Simulation summary

crystal; symmetry; measured; theory; volume [Å³ per atom]
Pb3SF4; R-3m, No. 166; -; DFT-PBE; 20
W7B2; Cmmm; -; DFT-r2SCAN; 14
altaite (lead(II) telluride); -; volume 33.60 Å³/atom (diffraction); DFT-PBE; 35
BaPt2Be2; I4/mmm, No. 139; -; DFT-PBE; 20